Simulation summary

According to PBEsol+DMFT, Ti₂FeIr₂PdAl₂ (P-4m2) ((001) in-plane biaxial strain of -1%) has an electronic specific heat coefficient C_el/T of 16.144 mJ/(mol K²).
At the a learned potential, harmonic, at constant volume, without any electrons' part, on a structure that the potential relaxed and DFT didn't level, Tl₂CS₃ (C2/c) shows a harmonic phonon heat capacity at 298 K calculated with a machine-learned potential of 126.6 J/(mol K). Experiment gives Tl2CS3 (phase not stated) a heat capacity of 136.5 J/(mol K) (298 K).
According to DFT-r2SCAN, CaNi₂Zn₃ (P6/mmm) has an E_hull of 19 meV per atom, a crystal binding energy relative to isolated atoms of 2.93 eV per atom, a total density of states (TDOS) at E_F of 0.46 per eV per atom, a bare electronic specific heat coefficient γ of 6.54 mJ/(mol K²) and a volumetric mass density of 6.36 g/cm³.
According to PBEsol+DMFT, V₂ZrCo₃ (P4/mmm) has an electronic specific heat coefficient C_el/T of 40.302 mJ/(mol K²).
According to DFT-r2SCAN, MoSi2-type Ti₂Zn has an E_hull of 0.0 meV per atom, a crystal binding energy relative to isolated atoms of 3.79 eV per atom, a total density of states (TDOS) at E_F of 0.90 per eV per atom, a bare electronic specific heat coefficient γ of 6.36 mJ/(mol K²) and a volumetric mass density of 5.55 g/cm³.
At the r2SCAN+rVV10 level, Ga₁₅Ge₂₅Se₆₀ glass (remark: a learned potential made the glass) shows a S_vib at T = 300 K of 4.70 k_B per atom and an E_ZPE of 27.8 meV per atom.
At the DFT-r2SCAN level, SrPt₃Ga₆ (P2₁/m) shows an E_hull of 48 meV per atom, a crystal binding energy relative to isolated atoms of 4.27 eV per atom, a total density of states (TDOS) at E_F of 0.40 per eV per atom, a bare electronic specific heat coefficient γ of 9.5 mJ/(mol K²), a volumetric mass density of 9.47 g/cm³ and a spin-orbit-corrected formation energy per atom of -0.669 eV per atom.
At the DFT-r2SCAN level, Ca2MgAu4Zn3 (P-4m2) shows an E_hull of 45 meV per atom, a crystal binding energy relative to isolated atoms of 2.95 eV per atom, a total density of states (TDOS) at E_F of 0.37 per eV per atom, a bare electronic specific heat coefficient γ of 8.7 mJ/(mol K²), a volumetric mass density of 8.80 g/cm³ and a spin-orbit-corrected formation energy per atom of -0.567 eV per atom.
At the DFT-r2SCAN level, KNaSmTaO₅ (P4/nmm) shows a S_vib at 50 K of 20.7 J/(mol K), a S_vib at 100 K of 65.7 J/(mol K), a S_vib at 200 K of 150.3 J/(mol K), a S_vib at 298 K of 216.9 J/(mol K), a S_vib at 600 K of 355.5 J/(mol K) and a S_vib at 1000 K of 466.2 J/(mol K).
At the DFT-PBEsol level, tetragonal zircon BiVO4 (I41/amd) shows a directionally averaged linear coefficient of thermal expansion (CTE) at 300 K of 6.921 10⁻⁶/K, an α_⊥c(300 K) of 4.236 10⁻⁶/K, a linear thermal expansion coefficient parallel to the c axis at 300 K of 12.29 10⁻⁶/K, a mean Gruneisen parameter ⟨γ⟩ (300 K) of 1.087, a C_p at 300 K of 117.18 J/(mol K) and an entropy at 298.15 K of 144.30 J/(mol K). In experiments on BiVO4 (monoclinic, C2/c), the linear thermal expansion coefficient is 4.664 10⁻⁶/K (ceramic, 298 to 508 K, dilatometry).
At the DFT-r2SCAN level, CaZn₆Al (P4/mmm) shows an E_hull of 134 meV per atom, a crystal binding energy relative to isolated atoms of 1.93 eV per atom, a total density of states (TDOS) at E_F of 0.34 per eV per atom, a bare electronic specific heat coefficient γ of 6.40 mJ/(mol K²) and a volumetric mass density of 5.26 g/cm³.
At the PET-MAD, harmonic, at constant volume, on a structure that the potential relaxed and DFT didn't level, Y₂Cu₂MgS₅ (Cmcm) shows a harmonic phonon heat capacity at 298 K calculated with a machine-learned potential of 229 J/(mol K).
According to PBEsol+DMFT, Ti₂Fe₃Al (P4/mmm) has an electronic specific heat coefficient C_el/T of 18.204 mJ/(mol K²).
At the r2SCAN+rVV10 level, telluronevskite (Bi₃TeSe₂) shows an E_hull of 9 meV per atom, a crystal binding energy relative to isolated atoms of 2.91 eV per atom, a total density of states (TDOS) at E_F of 0.05 per eV per atom, a bare electronic specific heat coefficient γ of 0.66 mJ/(mol K²), a volumetric mass density of 7.97 g/cm³ and a spin-orbit-corrected formation energy per atom of -0.247 eV per atom.
At the DFT-r2SCAN level, SrCoGe3 (Cmmm) shows an E_hull of 89 meV per atom, a crystal binding energy relative to isolated atoms of 3.93 eV per atom, a total density of states (TDOS) at E_F of 0.47 per eV per atom, a bare electronic specific heat coefficient γ of 5.60 mJ/(mol K²) and a volumetric mass density of 6.11 g/cm³.
According to r2SCAN+rVV10, Sr₃In₂P₄ (Pnnm) has a constant-volume heat capacity at 50 K of 69.3 J/(mol K), a constant-volume heat capacity at 100 K of 140.4 J/(mol K), a constant-volume heat capacity at 200 K of 194.4 J/(mol K), a constant-volume heat capacity at 298 K of 209.7 J/(mol K), a constant-volume heat capacity at 600 K of 220.5 J/(mol K) and a constant-volume heat capacity at 1000 K of 223.2 J/(mol K).